Formula	Space group	Case	Method	Remark	Result	expt.
CaCdF<sub>4</sub>	P4/mmm, tetragonal	-	r2SCAN shifted to the HSE06 gap	-	threshold energy for direct absorption of 1 per micrometer 7.21 eV; theoretical onset energy in excess of the band gap E<sub>g</sub> 0.83 eV; threshold energy for direct absorption of 10 per micrometer 7.58 eV; direct optical absorption coefficient α at λ = 589 nm 0.00 per μm; ideal solar conversion efficiency of a 0.5 micron thick PV cell without phonon-assisted absorption 0.0 %	-
Sr2P7Br	P21/m	-	r²SCAN	-	effective mass of electrons 0.67 m₀	-
Be2SnGeP4	I-4	Sm on Sn's site	HSE06	further charges may be stable; 4f levels left out	(−/+) level relative to the valence band maximum 0.23 eV; (−/+) level's depth below the conduction band minimum 1.40 eV	-
TlPuO<sub>2</sub>(CO<sub>3</sub>)	P6<sub>3</sub>/mmc, hexagonal	-	r²SCAN	-	E_above_hull 0.0 meV atom⁻¹; cohesive energy of the solid 5.56 eV/atom; D<sub>calc</sub> 7.48 g/cm³; formation energy E<sub>f</sub> calculated with spin–orbit coupling (SOC) -2.154 eV/atom	-
LaRh2Pt	R-3m	-	r²SCAN	-	bandwidth of hyperbolic dispersion 0.00 eV; average interband ε₂ between 800 and 2500 nm 55	-
TaNb<sub>5</sub>Te<sub>12</sub>	C2/m, monoclinic	-	r2SCAN+rVV10	-	on-site magnetic moment m_Ta 0.09 μ_B	-
Ag12CuIn3	P4/mmm	neutral In vacancy (site 1 of 2), 32-atom cell, from the pure elements	HSE06	doubtful: it includes the strain energy of another functional's geometry	energy of formation 0.75 eV	-
Ta<sub>2</sub>C(0001) on a Rb<sub>2</sub>S(111) substrate	-	-	r2SCAN+rVV10	-	shortest interatomic distance across the interface 3.88 Å; potential step due to the interface dipole 2.16 eV	-
InS	R-3m	+3% shear strain between [11-20] and [0001]	r2SCAN+D3(BJ)	-	lowest zone-centre optic mode frequency (negative when imaginary) 47.17 cm-1	-
SrMnP<sub>2</sub>O<sub>7</sub>	P2<sub>1</sub>/c, monoclinic	300 K	r2SCAN+U	-	phonon frequency below which 50% of the heat is carried for a grain size of 100 nm 59 cm-1; phonon frequency below which 90% of the heat is carried for a grain size of 100 nm 152 cm-1	-
ScFe<sub>2</sub>Si<sub>2</sub>	I4/mmm, tetragonal	-	r²SCAN	-	K<sub>0</sub> 133 GPa	-
9R-BaMnO<sub>3</sub>	-	-	r2SCAN+U and HSE06	-	high-frequency dielectric constant 5.21; ionic dielectric constant ε<sub>ion</sub> 15.0; n 2.28; Δn 0.332; below-gap reflectance 0.153; electronic polarizability 9.05 Å³ per formula unit	-
Ag<sub>2</sub>WO<sub>4</sub>	Pnn2, orthorhombic	-	rev-vdW-DF2	without LO-TO splitting	highest optical phonon frequency at Γ 849 cm-1	Ag2WO4 (Fd-3m): highest zone-centre phonon = 912 cm⁻¹ (powder, micro-Raman)
Y<sub>2</sub>Pd<sub>2</sub>Pb	P4/mbm, tetragonal	-	r²SCAN	-	DOS(E<sub>F</sub>) 0.51 per eV per atom	-
ZnInAlTe4	I-4	-	r2SCAN+rVV10	-	mean Zn on-site force constant 82 N/m; mean In on-site force constant 118 N/m; mean Al on-site force constant 135 N/m; mean Te on-site force constant 108 N/m	-
K2SbOF5	P21/m	-	r²SCAN	-	D<sub>calc</sub> 3.73 g/cm³; E<sub>hull</sub> (compound itself excluded from the hull) 19 meV atom⁻¹; cohesive energy of the solid 3.91 eV/atom	-
Gd<sub>3</sub>IrGa<sub>2</sub>AlGe<sub>2</sub>	Amm2, orthorhombic	155Gd Mössbauer resonance	r²SCAN	-	mean IS (vs. SmPd<sub>3</sub> source) 0.43 mm/s	-
Sc3AgN	P4/mbm	-	r²SCAN	-	main component V<sub>zz</sub> of the EFG tensor at Ag 3.48 ×10²¹ V/m²; η of the EFG at Ag 0.15; main component V<sub>zz</sub> of the EFG tensor at N 0.23 ×10²¹ V/m²; η of the EFG at N 0.00; magnitude of C<sub>Q</sub>(N) 0.112 MHz; highest NQR transition frequency for N 0.084 MHz	-
SrYF<sub>5</sub>	C2/c, monoclinic	-	r²SCAN	-	D<sub>calc</sub> 4.74 g/cm³; E<sub>hull</sub> (compound itself excluded from the hull) 16 meV atom⁻¹; cohesive energy of the solid 5.86 eV/atom	-
Ag<sub>7</sub>Ga	Fmmm, orthorhombic	-	r2SCAN+SOC	-	theoretical energy gap 0.00 eV	-
Zr<sub>2</sub>RhAl<sub>3</sub>	R-3m, rhombohedral	-	r²SCAN	-	avg. Bader charge (Zr) 1.21 e; avg. Bader charge (Rh) -3.23 e; avg. Bader charge (Al) 0.27 e	-
NbO(AsO<sub>4</sub>)	P4/n, tetragonal	chlorine at the oxygen position (Cl<sub>O</sub>), direct coordinates 0.25 0.25 0.73, Wyckoff symbol 2c	r2SCAN with HSE06 band edges	further charges may be stable	number of unpaired electrons in the +1 charge state 0.00; number of unpaired electrons in the 0 charge state 1	-
In2HfI2Cl4	C2/m	-	r2SCAN+rVV10	-	magnitude of C<sub>Q</sub>(Hf) 1599 MHz; highest NQR transition frequency for Hf 343 MHz; main component V<sub>zz</sub> of the EFG tensor at I 26.7 ×10²¹ V/m²; η of the EFG at I 0.83; magnitude of C<sub>Q</sub>(I) 444 MHz; highest NQR transition frequency for I 121 MHz	-
ordered CoGa<sub>0.75</sub>Al<sub>0.25</sub>	P4/mmm, tetragonal	neutral aluminum vacancy (V<sub>Al</sub>), under aluminum-rich conditions	r²SCAN	ends as Co on Al's site beside a vacancy of Co	formation energy without structural relaxation 3.82 eV; change in total magnetic moment 3.1 μ_B	-
Zr4AlSn	I422	-	r²SCAN	-	Al–Sn nearest-neighbor distance 2.77 Å; shortest Zr–Zr distance 2.94 Å	-
Cmcm InI(010) on P21/c ZnAs2(100)	-	-	r2SCAN+rVV10 with HSE06 band edges	-	ΔE<sub>v</sub> (InI relative to ZnAs<sub>2</sub>) -0.44 eV; ΔE<sub>c</sub> (InI relative to ZnAs<sub>2</sub>) 0.09 eV	-
HfPd<sub>5</sub>Zn	P4/mmm, tetragonal	-	r²SCAN	-	bare conduction-electron plasma energy E<sub>p</sub> 4.56 eV; position of the lowest plasmon resonance 9.49 eV; solar-weighted absorptance of an optically thick sample 48 %; daylight transmittance of a 10 nm film 18 %; bandwidth of hyperbolic dispersion 0.00 eV; average interband ε₂ between 800 and 2500 nm 16	-
interface between Ca<sub>2</sub>Sc<sub>2</sub>O<sub>5</sub> and GaN	-	-	r2SCAN with hybrid band edges	a learned potential made the glass; this method failed a lab check: barrier for electrons	electron barrier height 1.497 eV	-
C24H24B2O6	P-1	-	r2SCAN+rVV10	-	elastic modulus c<sub>11</sub> 18.6 GPa; elastic modulus c<sub>12</sub> 9.9 GPa; elastic modulus c<sub>13</sub> 9.0 GPa; elastic modulus c<sub>22</sub> 43.8 GPa; elastic modulus c<sub>23</sub> 23.4 GPa; elastic modulus c<sub>33</sub> 21.2 GPa	-
Sc<sub>3</sub>Rh<sub>2</sub>Ga<sub>9</sub>	Immm, orthorhombic	-	r²SCAN	-	bare conduction-electron plasma energy E<sub>p</sub> 3.11 eV; smallest eigenvalue of the unscreened plasma frequency tensor 2.75 eV; position of the lowest plasmon resonance 15.20 eV; solar-weighted absorptance of an optically thick sample 44 %; daylight transmittance of a 10 nm film 17 %; bandwidth of hyperbolic dispersion 0.00 eV	-
Ca<sub>4</sub>PI<sub>5</sub>	C2/m, monoclinic	-	LDA	-	cell volume per atom 33.1 Å³/atom	-
MgSn<sub>2</sub>S<sub>2</sub>Se	Immm, orthorhombic	-	GGA-PBEsol	-	formation energy -0.72 eV/atom	-